Rb2CuAlP2 (space group P42/m) by HSE06 hybrid DFT → calculated direct band gap 2.44 eV, ρ 3.26 g/cm^3
roquesite (copper indium sulfide) by r2SCANh → calculated direct band gap 1.09 eV, ρ 4.75 g/cm^3, energy above the convex hull of competing phases -68 meV per atom; vs measured: band gap = 1.53 eV (chalcopyrite, single crystal, 300 K, spectroscopic ellipsometry), density = 4.75 g/cm³ (chalcopyrite)